DFT results

According to hybrid DFT (HSE06), Rb2CuNiO4 in Fdd2 has a calculated minimum direct band gap of 2.78 eV.
According to hybrid DFT (HSE06), Ho3ScO6 in Ia-3 (remark: 4f levels left out) has a calculated minimum direct band gap of 5.39 eV and a calculated band gap including spin-orbit coupling of 5.36 eV.
According to hybrid DFT (HSE06), manganese gallium selenide (MnGa$_{2}$Se$_{4}$) in No. 82 has a calculated minimum direct band gap of 2.70 eV and a calculated band gap including spin-orbit coupling of 2.65 eV. Experimentally, MnGa2Se4 (I-4) has a band gap of 2.5 eV (single crystal, 298 K, optical absorption edge) and a band gap of 2.67 eV (defective chalcopyrite, single crystal, 0 K, temperature-dependent optical absorption).
According to hybrid DFT (HSE06), TiF4 in P21/c has a calculated minimum direct band gap of 6.85 eV and a calculated band gap including spin-orbit coupling of 6.84 eV.